{"compound": "C5H6O6U", "space_group": "P21/c", "method": "r2SCAN+rVV10", "mean Bader charge (U) [e]": 3.10, "mean Bader charge (H) [e]": 0.06, "mean Bader charge (C) [e]": 0.67, "mean Bader charge (O) [e]": -1.13}
{"compound": "rock-salt RbF", "method": "DFT-PBEsol", "remark": "of the electrons alone, at long wavelengths", "refractive index": 1.46, "birefringence": 0.000, "lab value": "refractive index = 1.398 (at 589.3 nm, immersion method)"}